DFT results

When tetragonal Ti2ZnB2 (P4/mbm, #127) is calculated with r2SCAN meta-GGA, the volumetric mass density is 5.52 g/cm³, the energy relative to competing phases is 123 meV/atom, the E_coh per atom is 5.30 eV atom⁻¹ and the D(EF) is 0.29 per eV per atom.

When wurtzite cadmium oxide is calculated with r2SCAN meta-GGA, the cell volume per atom is 16.2 A^3/atom. In experiments on CdO (Fm-3m), the volume is 12.94 Å³/atom (diffraction).

When tetragonal TaNb2O3 (P4/mmm, #123) (compare: mixture) is calculated with PBEsol against the same mixture, the ΔE vs. competing-phase mixture (PBEsol) is -7 meV/atom.

We ran r2SCAN meta-GGA on tetragonal LaMnPO (P4/nmm, #129) and found that its computed smallest direct band-gap energy Eg,dir is 1.21 eV. Experimentally, it has a band gap of 1.0 eV (295 K, infrared transmission).

We ran DFT-LDA on zinc selenide (biaxial ε∥ = +1%, (110) plane) and found that its computed minimum vertical band gap is 1.252 eV. Measurements on unstrained ZnSe (zincblende, F-43m) find a band gap of 2.82 eV (direct).

When orthorhombic Ba2LuInSe5 (Cmc2_1, #36) is calculated with r2SCAN+rVV10, the formation energy per atom is -1.91 eV atom⁻¹.

We ran a learned potential, harmonic, on a structure that the potential relaxed and DFT didn't on Ce2RuN3H (Immm) (element: H) and found that its minimum optical mode frequency at Γ from a machine-learning force field (MLFF, imaginary modes negative) is 122 cm^-1, its highest Γ-point phonon frequency without LO-TO splitting (machine-learning potential) is 1543 cm^-1, its minimum phonon frequency over cell-doubling q-points with a machine-learned interatomic potential (negative values denote imaginary frequencies) is 81 cm^-1, its largest imaginary phonon frequency from a machine-learning potential (given as negative, 0 if none) is 0 cm^-1, its highest phonon wavenumber calculated with a machine-learning force field is 1945 cm^-1 and its MLIP-predicted mean phonon wavenumber is 393 cm^-1.

We ran DFT (PBEsol) on antifluorite rubidium selenide and found that its lowest q = 0 optical phonon frequency ν_opt (minus sign if imaginary) is 77.73 cm^-1.

We ran r2SCAN meta-GGA on Hf8Ni9Sn8 (F-43m) and found that its volumetric mass density is 10.64 g/cm³, its energy relative to competing phases is 35 meV/atom, its E_coh per atom is 5.38 eV atom⁻¹ and its D(EF) is 0.15 per eV per atom.

When K4CdSb2 (R-3m) is calculated with r2SCAN meta-GGA, the optical permittivity ε_opt is 4.86.

We ran DFT (PBE) on a (010) slab of monoclinic Cd4S3Se (Cm, #8) (6.4 Å thin film) and found that its E_vac − E_CBM is 4.10 eV.

We ran DFT-LDA on A15 V3Rh and found that its lowest q = 0 optical phonon frequency ν_opt (minus sign if imaginary) is 151.2 cm^-1.

We ran DFT (PBEsol) on tetragonal Ti2RuCu (P4/mmm, #123) and found that its θD from the mean sound velocity is 408.6 K.

When hexagonal K2ScTe2F (P6_3/mmc, #194) is calculated with r2SCAN+rVV10, the formation energy per atom is -1.91 eV atom⁻¹.

We ran r2SCAN+rVV10 on orthorhombic Rb2NiP2 (Cmcm, #63) and found that its cell volume per atom is 24.9 A^3/atom.

When orthorhombic YPaPt4 (Cmcm, #63) is calculated with r2SCAN meta-GGA, the magnetic moment is 0.00 μB/atom.